Calculated properties

crystal; symmetry; system; method; remark; result; experiment
Sr2Ga2Al; C2/m; -; r2SCAN; -; bulk modulus B 39 GPa; -
As1 Au1 Cs1; Cmce, no. 64; -; r2SCAN+rVV10; -; calculated minimum direct band gap with spin-orbit coupling 1.22 eV; -
Ti5VC3; Cmmm; -; r2SCAN; -; N(EF) 0.56 per eV per atom; -
In2 Mn2 O7; Fd-3m, no. 227; -; r2SCAN with spin–orbit coupling; -; orbital moment of Mn for a-axis magnetisation -0.014 Bohr magnetons; -
As2 Se3; P-1, no. 2; Br substitutional on Se (Br_Se), 2i site at (0.32, 0.78, 0.89), under the growth conditions most favorable for the defect; r2SCAN+rVV10 with HSE06 band edges; -; "defect formation energy at the valence band maximum (q = +1) 0.62 eV; defect formation energy at the valence band maximum (q = 0) 1.45 eV; defect formation energy at the valence band maximum (q = -1) 2.55 eV"; -
Bi2 Co1 O7 S1; Pbcm, no. 57; -; r2SCAN+U+rVV10 and HSE06; -; wavenumber of the highest-lying longitudinal polar phonon 1177 cm⁻¹; -
Tutton salt Tl2Mg(SO4)2·6H2O; -; -; r2SCAN; -; "ΔE_hull 0.0 meV per atom; atomisation energy per atom 3.91 eV/atom; mass density 3.60 g/cm3; formation energy per atom including spin-orbit coupling -1.333 eV/atom"; density 3.573 g/cm³ (293 K)
Re1 S6 Se2 V3; Imm2, no. 44; -; PBEsol+DMFT; -; "max. long-lived d moment (PM state) 0.527 Bohr magnetons; maximum instantaneous local moment of a d shell 1.848 Bohr magnetons; quasiparticle mass enhancement factor m*/mb 1.501"; -
Ga8 Se5 Te7; P1, no. 1; -; HSE06; -; calculated bandgap 2.03 eV; -
Sn(110) on a Ge(100) substrate; -; -; r2SCAN+rVV10 with HSE06 band edges; this method failed a lab check: a barrier's change between two metals on one substrate; "electron barrier height 0.72 eV; hole barrier height -0.05 eV"; -
Hf3Si2 on CdTe(001); -; -; r2SCAN with HSE06 band edges; "this method failed a lab check: a barrier's change between two contacts on one III–V crystal; this method failed a lab check: a barrier's change between two nitrides or other such compounds on Si or Ge"; "electron barrier height 0.488 eV; hole barrier height 0.755 eV"; -
Au3 Bi2 Ge1; I4/mmm, no. 139; -; HSE12s; -; frequency of the lowest Γ-point optical mode (negative values denote imaginary frequencies) -49.95 cm⁻¹; -
Ag6 Al6 Mo1 Ti2 W1; Fmmm, no. 69; uniaxially strained by +2.4% along [010]; EAM (force field); -; "E_strained − E_unstrained 1.241 meV per atom; σ_uniaxial (tensile > 0) 0.938 GPa"; -
Cd1 Te3 Zn2; Cc, no. 9; -; r2SCAN+rVV10 and r2SCAN; -; "centre of the most intense infrared absorption band 174 cm⁻¹; IR intensity of the most intense mode 169 km/mol; total IR intensity 797 km/mol; wavenumber of the highest-lying longitudinal polar phonon 200 cm⁻¹"; -
C10H6Cl2N2O4; P-1, no. 2; ε_biax = -1% in the (001) plane; r2SCAN+D3(BJ); -; average volume per atom 11.3 Å³ per atom; unstrained C10H6Cl2N2O4 (P-1): volume 12.18 Å³/atom (230 K, diffraction)
Se1 Sn3 Te2; C2/c, no. 15; -; r2SCAN+rVV10; -; average volume per atom 30.0 Å³ per atom; -
Br1 I1 In1; C2, no. 5; -; r2SCAN+rVV10; -; "electron effective mass at 17° from the normal to the ab plane 2.0 m_0; electron mass parallel to the b-axis 2.5 m_0; electron effective mass me* at 17° from a 3.7 m_0"; -
Gd2Ni2Al; Immm; -; r2SCAN; -; N(EF) 0.71 per eV per atom; -
Ba1 O6 Sb2; P-31m, no. 162; W substitutional on Sb (W_Sb); r2SCAN with HSE06 band edges; -; "zero-phonon line (ZPL) for hole capture at q = 0 3.65 eV; relaxation energy for hole capture in charge state 0 0.84 eV; mean phonon energy Eph for capture of a hole by the 0 charge state 73 meV; S (Huang–Rhys, lower bound) for h⁺ capture at q = 0 11.5; ΔEb (classical, nonradiative hole capture, q = 0) 2.36 eV; vertical emission energy for radiative hole capture by the 0 state 2.81 eV"; -
K3Ce2AcS6; C2/m; -; r2SCAN+rVV10; -; average volume per atom 28.9 Å³ per atom; -
Cs2 Se2 Te1 V1; C2/m, no. 12; -; r2SCAN; -; Weiss temperature θW -277 K; -
Ta4CN; I-4m2; -; PBEsol; doubtful; ρ(300 K) 100.6 uOhm cm; -
Li1 Se2 Y1; R-3m, no. 166; electrons as charge carriers; r2SCAN with spin–orbit coupling; -; "thermoelectric power at 600 K and a carrier density of 1e+18 cm⁻³ -608 μV K⁻¹; thermoelectric power at 600 K and a carrier density of 1e+19 cm⁻³ -410 μV K⁻¹; thermoelectric power at 600 K and a carrier density of 1e+20 cm⁻³ -219 μV K⁻¹; thermoelectric power at 600 K and a carrier density of 1e+21 cm⁻³ -74 μV K⁻¹"; -
Ba10 Bi3 Sb3; P-62m, no. 189; -; r2SCAN+rVV10; -; "shear modulus μ 15.1 GPa; modulus of elasticity 38.4 GPa; Poisson's coefficient ν 0.27; mass density 5.68 g/cm3; bulk modulus 26.1 GPa; Ranganathan–Ostoja-Starzewski anisotropy index 1.0"; -
Ga5 Mn2 Ti1; I4/mmm, no. 139; -; r2SCAN; -; "Js 0.59 T; electron spin polarisation at εF -20 %"; -
C2 N2 Pb1 S2; C2/c, no. 15; -; r2SCAN+rVV10 shifted to the HSE06 gap; -; "n at 589 nm along the indicatrix axis 21° from the crystallographic c axis 2.00; refractive index n at 19° from [100] (λ = 589 nm) 2.58; refractive index nb at 589 nm 2.75"; -
Cu4 Na2 S3; C2/m, no. 12; Mg substitutional on Na (Mg_Na), 4i site at (0.17, 0, 0.34), under the growth conditions most favorable for the defect; r2SCAN with HSE06 band edges; further charges may be stable; defect formation energy with EF halfway between the VBM and CBM 1.14 eV; -
SrInUBr6; P-31c; -; r2SCAN+U; -; magnetic moment per atom 0.33 Bohr magnetons per atom; -
Cu2GaAlSe4; I-4; -; r2SCAN with spin–orbit coupling; The undoped crystal's own electrons and holes change the coefficient by 10 μV/K or more up to 10¹⁸ per cm³ at 900 K, and the second set's often at heavier doping and lower temperature too. Those values hang on the gap, and on giving electrons and holes the same relaxation time. r2SCAN usually makes a gap too narrow. HSE06 gives these bands a gap of 1.73 eV; "Seebeck tensor component Saa at 600 K without doping -620 μV K⁻¹; Seebeck tensor component Saa at 900 K without doping -414 μV K⁻¹; Seebeck coefficient along c at zero doping and T = 600 K -577 μV K⁻¹; Seebeck coefficient along c at zero doping and T = 900 K -390 μV K⁻¹"; -
silicon strontium aluminum oxide glass (Sr/(Si+Sr+Al) = 0.27, Al/(Si+Sr+Al) = 0.23); -; -; r2SCAN+rVV10; a learned potential made the glass; ρ 3.17 g/cm3; -
Br interstitial at the interface between Ge and the Si(110) substrate; -; 0.8×10¹⁴ cm⁻²; r2SCAN; another sort of site lies lower; "energy change on moving the impurity from bulk silicon to the interface -0.35 eV; energy change on moving the impurity from bulk germanium to the interface 0.00 eV"; -
Cu1 Ge2 O8 Y2; Cm, no. 8; -; r2SCAN+U; -; "electric field gradient Vzz at Cu -14.1 ×10²¹ V/m²; (Vxx − Vyy)/Vzz at the Cu site 0.24; absolute value of the nuclear quadrupole coupling constant of copper 75.2 MHz; highest pure quadrupole resonance frequency of copper 37.9 MHz"; -